Calculated properties

Sn₃ScLa₁₂ (P4/mmm); r2SCAN; cell volume per atom: 33 Å^3/atom
Ga₂PBi (I-42d); HSEsol; cell volume per atom: 25 Å^3/atom
Ag₉Ti₄C₃ (R-3m); r2SCAN; cell volume per atom: 15 Å^3/atom
Ti₄Ag₃SrO₁₂ (Im-3); r2SCAN; cell volume per atom: 11 Å^3/atom
NbGa₅La₃O₁₄ (C2); r2SCAN; cell volume per atom: 13 Å^3/atom
LaMo₃B₄O₁₂ (R32); r2SCAN+U; cell volume per atom: 11 Å^3/atom
SnTiF₆ (R-3); r2SCAN; cell volume per atom: 16 Å^3/atom
ScSmAs₂ (R-3m); r2SCAN; cell volume per atom: 24 Å^3/atom
Ti₄UCa₃O₁₂ (Pm); r2SCAN+U; cell volume per atom: 11 Å^3/atom
Ca2Nb4IrPt3 (Amm2); PBEsol; cell volume per atom: 20 Å^3/atom
AlInCu₂S₂Se₂ (P1), at 6 GPa; r2SCAN; cell volume per atom: 20 Å^3/atom
Bi₄Au₄Ba₃ (Immm); r2SCAN+rVV10; cell volume per atom: 31 Å^3/atom
VCu₂O₃ (P1); r2SCAN+U; cell volume per atom: 11 Å^3/atom
Zn₂Hf (P-3m1); r2SCAN+SOC; cell volume per atom: 16 Å^3/atom [experimental value: Zn2Hf (Fd-3m): volume = 16.34 Å³/atom (diffraction)]
FeTeSe (P2/m); r2SCAN; cell volume per atom: 23 Å^3/atom
chalcopyrite copper gallium telluride (I-42d), +0.5% uniaxial strain along [110]; r2SCAN; cell volume per atom: 27 Å^3/atom
Sn4As6P (Cc); r2SCAN+rVV10; cell volume per atom: 26 Å^3/atom
ordered PtSe₀.₅S₀.₅ (P4₂/mcm); r2SCAN+rVV10; cell volume per atom: 20 Å^3/atom
Pt₂Ca₂Ge (Fdd2); r2SCAN; cell volume per atom: 21 Å^3/atom
Co₆Pd (C2/m); PET-OMat-S (machine-learned potential); cell volume per atom: 12 Å^3/atom
MoLaO₄ (I4₁/amd); PBEsol; cell volume per atom: 16 Å^3/atom
MoRh2Pt (Pmm2), +0.75% uniaxial strain along [010]; PBEsol; cell volume per atom: 14 Å^3/atom
AlZnCu₆ (P-6m2); PBEsol; cell volume per atom: 12 Å^3/atom
cesium auride (CsAu) (P-6m2); LDA; cell volume per atom: 40 Å^3/atom [experimental value: CsAu (Pm-3m): volume = 38.60 Å³/atom (293 K, diffraction)]